crystal	symmetry	system	theory	remark	result	experiment
potassium tantalum nitride KTaN2	No. 122	temperature: 300, bands: hse06, carriers: holes, doping: 19	perturbation theory (r2SCAN)	-	high-frequency dielectric constant used as input to AMSET 5.1	-
zirconium titanium boride Zr2TiB6	No. 166	-	PBEsol	-	atomic volume 9.6 Å³/atom	-
tantalum niobium carbide TaNbC2	No. 123	-	r²SCAN	without LO-TO splitting	highest-frequency Γ mode without LO–TO splitting 597 cm⁻¹	-
AgTi3S6	R-3	-	r2SCAN+rVV10	-	energy width ΔE of the transparent range above the lowest plasmon resonance 0.00 eV; width of the photon-energy range with indefinite permittivity 0.06 eV; C* (CIE L*C*h) 11; L* 65; a* (CIE 1976 L*a*b*) -5; b* 10	-
lithium copper indium selenide LiCuIn2Se4	No. 82	neutral Se vacancy, 32-atom cell, from the pure elements	PBE	-	E_form 1.95 eV	-
Lu4O5S	P-3m1	-	PBE	-	density 9.43 g/cm3; E_hull (compound itself excluded from the hull) 54 meV/atom; energy of cohesion 6.80 eV/atom	-
strontium nickel nitride Sr8NiN	No. 164	-	PET-OMat, harmonic (on a structure that the potential relaxed and DFT didn't)	-	lowest Γ-point optical phonon frequency from a machine-learned potential (negative if imaginary) 7 cm⁻¹; highest Γ-point phonon frequency without LO-TO splitting (machine-learning potential) 274 cm⁻¹; MLIP-predicted frequency of the softest cell-doubling mode (negative for an unstable mode) 3 cm⁻¹; MLIP minimum phonon frequency ω_min (negative if imaginary, otherwise 0) 0 cm⁻¹; MLIP maximum phonon frequency 333 cm⁻¹; mean phonon frequency ⟨ω⟩ (MLIP) 106 cm⁻¹	-
BN	P-6m2	at 1.5 GPa	PBEsol on HSE06 bands+SOC	-	μn (directional avg., T = 300 K) 28.20 cm²/(V s); μe in the basal plane at 300 K 40.25 cm²/(V s); c-axis electron mobility at 300 K 4.089 cm²/(V s); orientation-averaged mobility of holes at 300 K 72.15 cm²/(V s); in-plane (ab) hole mobility at 300 K 103.4 cm²/(V s); hole mobility along the c axis at 300 K 9.598 cm²/(V s)	BN (F-43m) at ambient pressure: electron mobility = 825 cm²/(V s) (295 K, Hall mobility, Hall effect); BN (cubic, F-43m): hole mobility = 500 cm²/(V s) (300 K, p-type, acceptor concentration 5e18 cm-3); BN (cubic, F-43m) at ambient pressure: electron mobility = 200 cm²/(V s) (300 K), hole mobility = 500 cm²/(V s) (300 K); BN (zincblende, F-43m): electron mobility = 200 cm²/(V s) (n-type, highest achieved, donor density 6e16 cm-3)
Hf2Ga intermetallic	No. 140	-	PBE	-	B0 118 GPa	-
MgZnSSe	No. 156	-	PBEsol	-	hole effective mass mh* harmonically averaged over directions 0.507 m0	-
Na3Cu4Se4	P2/m	-	PBEsol	-	calculated energy band gap 0.00 eV	-
tin germanide SnGe3	No. 115	neutral Ge vacancy (next to 2 Ge and 2 Sn), 32-atom cell, Ge-rich	LDA	-	E_form 1.91 eV	-
beta-SnS	Cmcm	-	HSE06	-	calculated Eg^dir 1.25 eV; density 5.10 g/cm3; E_hull (compound itself excluded from the hull) 26 meV/atom	SnS (alpha-SnS, orthorhombic Pnma): smallest direct gap = 1.3 eV (single crystal, 300 K, spectroscopic ellipsometry); SnS (herzenbergite, Pnma): density = 5.197 g/cm³ (calculated from cell, X-ray)
potassium sodium fluoride K3NaF4	No. 221	-	PBEsol	-	atomic volume 17.5 Å³/atom	-
lutetium(III) fluoride (LuF3)	No. 164	-	HSE06@PBE	-	calculated Eg (direct) 10.21 eV	-
GeO2	I41/amd	-	GW (G₀W₀@PBE)	-	calculated energy band gap 4.56 eV	GeO2 (rutile, P42/mnm): band gap = 4.68 eV (10 K, optical absorption)